First-principles data

r²SCAN predicts that Sn₄Ni₁₅Nb (P4/mmm) has an average volume per atom of 12.4 Å^3/atom.

HSE06+D3 gives erbium orthovanadate (ErVO₄) (I4₁/amd) an average volume per atom of 12.7 Å^3/atom. Experimentally, ErVO4 (I41/amd) has a volume of 13.17 Å³/atom (diffraction).

r²SCAN gives vacancy-ordered double perovskite cesium tellurium chloride (Fm3̄m) an average volume per atom of 32.6 Å^3/atom. Measurements on it find a volume of 31.69 Å³/atom (diffraction).

PET-OMAD-S (machine-learned potential) predicts that AgSbO3 (C2/m) has an average volume per atom of 14.1 Å^3/atom. Experimentally, AgSbO3 (Fd-3m) has a volume of 13.44 Å³/atom (298 K, diffraction).

r2SCAN+rVV10 gives Zr₂PSe₂ (R3̄m) an average volume per atom of 22.4 Å^3/atom.

r²SCAN predicts that AgY (Pnma) has an average volume per atom of 24.7 Å^3/atom. In the lab, AgY (Pm-3m) shows a volume of 23.70 Å³/atom (diffraction).

r²SCAN gives Ga₂PdHf (Pnma) an average volume per atom of 16.3 Å^3/atom.

r²SCAN gives Ag₃YOCl₄ (P4/nmm) an average volume per atom of 20.4 Å^3/atom.

r²SCAN gives Zr₃PN (Cmcm) an average volume per atom of 16.1 Å^3/atom.

PBEsol predicts that V₂PtGe₄ (R3̄m) (remark: doubtful: it relaxed to a cell whose proportions differ from the given one's by over 8%) has an average volume per atom of 16.0 Å^3/atom.

r2SCAN+rVV10 gives MgAg₂SiTe₄ (I4̄) an average volume per atom of 30.8 Å^3/atom.

r2SCAN+rVV10 gives RhB₁₂S₁₁O₅₄ (P1) an average volume per atom of 10.6 Å^3/atom.